Q: What does r²SCAN give for tetragonal AcCuOTe (P4/nmm) (remark: without LO-TO splitting)?
A: The highest phonon wavenumber at q = 0 (without LO–TO splitting) is 402 cm⁻¹.

Q: What does r²SCAN give for tin-119 Mössbauer spectra of monoclinic La4Sn2N (P21/m)?
A: The ⟨δ⟩ relative to CaSnO3 or SnO2 is 1.89 mm/s.

Q: What does r²SCAN give for tetragonal LaY5Cu4 (P4/mmm)?
A: The bare conduction-electron plasma energy E_p is 4.04 eV, the minimum principal-axis bare plasma energy ħω_p,min is 2.81 eV, the energy of the lowest plasmon mode is 11.81 eV, the plasmonic figure of merit −ε′/ε″ at 633 nm is 0.53, the total solar absorptance of an opaque surface is 37 % and the T_vis of a 10 nm film is 39 %.

Task: estimate the HISS+SOC result for orthorhombic HfMo2N2 (Immm) (using the HfTi2N2 cell parameters).
Answer: N(E) within ~0.2 eV of E_F 0.291 states/eV per atom

Task: estimate the r²SCAN result for the orthorhombic Hf2ZrAs (130) surface (Cmcm) (remark: on (130), next to Hf).
Answer: r2SCAN NH3* dissociation barrier 0.71 eV and r2SCAN transition-state energy for NH3 dissociation -0.602 eV

Q: What does r2SCAN+rVV10 give for rhombohedral CTl4Cl6O (R3m)?
A: The directional harmonic mean hole mass ⟨1/m_h*⟩⁻¹ is 1.127 m0.

Q: What does HSE06 give for La(Sr) in rhombohedral Ba6SrZr(BO3)6 (R-3) (remark: further charges may be stable)?
A: The (+/0) thermodynamic transition level above the valence band edge is 5.09 eV and the (+/0) thermodynamic transition level below the conduction band edge is 0.79 eV.

Q: What does r2SCAN+SOC give for trigonal AuSbAs (P3m1)?
A: The N(E) within ~0.2 eV of E_F is 0.432 states/eV per atom and the average electron speed at the Fermi level is 9.801 10⁵ m/s.

Q: What does rev-vdW-DF2 give for the orthorhombic V3Mo (110) surface (Cmcm) (14.6 Å thin film) (remark: doubtful: it includes the strain energy of another functional's geometry)?
A: The surface formation energy is 3.02 J m⁻².

Task: estimate the r2SCAN+rVV10 with HSE06 band edges result for C on Sb's site in CdSiSb2 (I-42d) (in the growth that favours it most).
Answer: formation energy E_f of the defect with charge 0 for a Fermi level at the top of the valence band 2.92 eV and formation energy E_f of the defect with charge -1 for a Fermi level at the top of the valence band 2.94 eV

Q: What does HSE06 give for orthorhombic Zr2Co2Sn (Cmmm) (remark: doubtful: it relaxed to a cell whose proportions differ from the given one's by over 8%; without LO-TO splitting)?
A: The highest phonon wavenumber at q = 0 (without LO–TO splitting) is 255 cm⁻¹.

Q: What does r²SCAN give for the (101) surface of Sr2CuFeO3S (P4/nmm)?
A: The surface formation energy is 0.90 J m⁻².

Q: What does r2SCAN+rVV10 give for EuAuSb (P63/mmc)?
A: The interband contribution to ε_2 at 0.5 eV is 24, the interband contribution to ε_2 at 0.75 eV is 20, the interband contribution to ε_2 at 1 eV is 12, the interband contribution to ε_2 at 1.25 eV is 8.2, the interband contribution to ε_2 at 1.5 eV is 8.0 and the interband contribution to ε_2 at 2 eV is 23.

Task: estimate the r²SCAN result for rhombohedral AuGaS2 (R-3m).
Answer: shear modulus 24.9 GPa, elastic modulus 67.8 GPa, transverse contraction ratio 0.36, density 6.81 g/cc, bulk modulus 72.4 GPa and universal anisotropy index (5G_V/G_R + K_V/K_R − 6) 9.8

Q: What does r2SCAN+SOC give for n-type carriers in wolframite-type scandium niobate (P2/c)?
A: The absolute Seebeck coefficient S(T = 600 K) at doping level N = 1e+18 cm⁻³ is -783 uV/K, the absolute Seebeck coefficient S(T = 600 K) at doping level N = 1e+19 cm⁻³ is -585 uV/K, the absolute Seebeck coefficient S(T = 600 K) at doping level N = 1e+20 cm⁻³ is -390 uV/K and the absolute Seebeck coefficient S(T = 600 K) at doping level N = 1e+21 cm⁻³ is -213 uV/K.

Task: estimate the r²SCAN result for trigonal cadmium selenide (CdSe) (P3121).
Answer: V/N 25.4 Å^3/atom
Measurements on CdSe (P63mc) find a volume of 28.05 Å³/atom (diffraction).

Task: estimate the HSE06+SOC result for n-type carriers in orthorhombic GaTeCl (Pnnm).
Answer: peak thermoelectric power factor per relaxation time at room temperature 17 ×10¹⁰ W/(m K² s), peak thermoelectric power factor per relaxation time at 600 K 42 ×10¹⁰ W/(m K² s) and peak thermoelectric power factor per relaxation time at 900 K 65 ×10¹⁰ W/(m K² s)

Task: estimate the r²SCAN result for orthorhombic TlY2PuO8 (Cmmm).
Answer: Pu 6d PDOS per atom integrated over occupied states 1.6, normalized first moment of the occupied Pu 6d projected density of states about the VBM -3.37 eV, Pu 5f PDOS per atom integrated over occupied states 4.7, normalized first moment of the occupied Pu 5f projected density of states about the VBM -1.79 eV, O 2p PDOS per atom integrated over occupied states 4.7 and normalized first moment of the occupied O 2p projected density of states about the VBM -1.98 eV

Q: What does r2SCAN+U give for FeTiV4O12 (C2)?
A: The stiffness coefficient c44 is 42.8 GPa, the stiffness coefficient c55 is 32.5 GPa, the stiffness coefficient c66 is 47.7 GPa, the stiffness coefficient c15 is -2.6 GPa, the stiffness coefficient c25 is -20.1 GPa and the stiffness coefficient c35 is -16.4 GPa.

Task: estimate the PET-OMAD-S (machine-learned potential) result for rhombohedral ordered Hg0.5Zn0.5S0.5Se0.5 (R3m) (-1.5% equibiaxial strain in (0001)).
Answer: lowest Γ-point phonon frequency excluding acoustic modes (imaginary reported as negative) 21.78 cm⁻¹

Q: What does r2SCAN+SOC give for alpha-iron tetraphosphide (remark: The undoped crystal's own electrons and holes change the coefficient by 10 μV/K or more up to 10¹⁸ per cm³ at 900 K, and the second set's often at heavier doping and lower temperature too. Those values hang on the gap, and on giving electrons and holes the same relaxation time. r2SCAN usually makes a gap too narrow)?
A: The σ_3/τ (undoped, 600 K) is 5e-05 ×10¹⁸ per Ω m s and the σ_3/τ (undoped, 900 K) is 0.0047 ×10¹⁸ per Ω m s.

Task: estimate the r2SCAN+rVV10 result for trigonal CsMgScBr6 (P312).
Answer: minimum Sc–Br interatomic distance 2.65 Å, minimum Mg–Br interatomic distance 2.67 Å and minimum Cs–Br interatomic distance 3.56 Å

Q: What does r2SCAN+rVV10 and r2SCAN give for rhombohedral YBiTe3 (R3m)?
A: The stiffness coefficient c11 is 67.1 GPa, the stiffness coefficient c12 is 18.1 GPa, the stiffness coefficient c13 is 16.4 GPa, the stiffness coefficient c33 is 42.4 GPa, the stiffness coefficient c44 is 18.7 GPa and the stiffness coefficient c14 is -7.9 GPa.

Q: What does r²SCAN give for tetragonal Ta2AuSi (P4/mmm)?
A: The ρλ along the c-axis is 18.84 10⁻¹⁶ Ω m².